Calculated properties

| formula | symmetry | theory | result | experiment |
|---|---|---|---|---|
| MgSnN2 | P3m1 | r2SCAN | Voigt–Reuss–Hill shear modulus 63.48 GPa; VRH Young's modulus 163.5 GPa; elastic modulus C11 233.2 GPa; elastic modulus C12 96.55 GPa; elastic modulus C13 73.02 GPa; elastic modulus C33 210.6 GPa | - |
| Sc4Co2NiZn | R-3m | MACE-MPA-0 (machine-learned potential) | Voigt–Reuss–Hill shear modulus 46.72 GPa; VRH Young's modulus 122.0 GPa; elastic modulus C11 164.8 GPa; elastic modulus C12 75.74 GPa; elastic modulus C13 75.46 GPa; elastic modulus C33 158.6 GPa | - |
| Li2CdZnSb2 | R3m | PET-MAD-S 1.6 (machine-learned potential) | Voigt–Reuss–Hill shear modulus 27.50 GPa; VRH Young's modulus 67.75 GPa; elastic modulus C11 81.77 GPa; elastic modulus C12 23.74 GPa; elastic modulus C13 19.51 GPa; elastic modulus C33 89.98 GPa | - |
| Sr4BaS5 | I4/mmm | PET-OMAD-S (machine-learned potential) | Voigt–Reuss–Hill shear modulus 29.90 GPa; VRH Young's modulus 74.60 GPa; elastic modulus C11 86.80 GPa; elastic modulus C12 43.54 GPa; elastic modulus C13 17.46 GPa; elastic modulus C33 112.8 GPa | - |
| Cs5AuCl4 | C2/m | PET-OMAD-S+D3(BJ) (machine-learned potential) | Voigt–Reuss–Hill shear modulus 6.46 GPa; VRH Young's modulus 17.06 GPa; VRH Poisson's ratio 0.321; longitudinal wave speed c_L in a polycrystal 2.398 km s⁻¹; isotropic aggregate V_S 1.232 km s⁻¹; Debye temperature derived from elastic moduli 121.0 K | - |
| InGa2Sb3 | Pmm2 | PBEsol | Voigt–Reuss–Hill shear modulus 26.02 GPa; VRH Young's modulus 66.11 GPa; VRH Poisson's ratio 0.271; calculated Vickers hardness (empirical relation) 3.928 GPa; longitudinal wave speed c_L in a polycrystal 3.837 km s⁻¹; isotropic aggregate V_S 2.152 km s⁻¹ | - |
| MgZr3N | Pm-3m | SevenNet-0 (machine-learned potential) | Voigt–Reuss–Hill shear modulus 61.90 GPa; VRH Young's modulus 162.4 GPa; elastic modulus C11 287.3 GPa; elastic modulus C12 72.07 GPa; elastic modulus C44 42.00 GPa; VRH Poisson's ratio 0.312 | - |
| SrMgGe | Pnma | PET-OMAD-S (machine-learned potential) | Voigt–Reuss–Hill shear modulus 31.60 GPa; VRH Young's modulus 75.21 GPa; VRH Poisson's ratio 0.190; longitudinal wave speed c_L in a polycrystal 4.507 km s⁻¹; isotropic aggregate V_S 2.787 km s⁻¹; Debye temperature derived from elastic moduli 312.5 K | - |
| Ta2NbWC2 | P3m1 | MACE-MPA-0 (machine-learned potential) | Voigt–Reuss–Hill shear modulus 91.68 GPa; VRH Young's modulus 244.8 GPa; elastic modulus C11 411.2 GPa; elastic modulus C12 155.0 GPa; elastic modulus C13 162.2 GPa; elastic modulus C33 445.6 GPa | - |
| KCl | - | LDA | Voigt–Reuss–Hill shear modulus 11.81 GPa; VRH Young's modulus 30.48 GPa; elastic modulus C11 59.35 GPa; elastic modulus C12 6.76 GPa; elastic modulus C44 6.44 GPa; VRH Poisson's ratio 0.291 | shear modulus 9.4 GPa (295 K, Voigt-Reuss-Hill average of measured elastic constants), Young's modulus 24 GPa (single crystal, 298 K, forged), C11 40.95 GPa (sylvite, single crystal, 298 K), C12 7.1 GPa (NaCl type, single crystal, 298 K), C44 6.3 GPa (NaCl type, single crystal, 298 K), Poisson's ratio 0.29 (rocksalt) |
| B2AsSb | P-4m2 | r2SCAN | Voigt–Reuss–Hill shear modulus 108.3 GPa; VRH Young's modulus 249.5 GPa; elastic modulus C11 274.0 GPa; elastic modulus C12 18.96 GPa; elastic modulus C13 62.34 GPa | - |
| KNa3I4 | Cmmm | SevenNet-0 (machine-learned potential) | Voigt–Reuss–Hill shear modulus 5.77 GPa; VRH Young's modulus 15.00 GPa; VRH Poisson's ratio 0.299; longitudinal wave speed c_L in a polycrystal 2.426 km s⁻¹; isotropic aggregate V_S 1.300 km s⁻¹; Debye temperature derived from elastic moduli 129.2 K | - |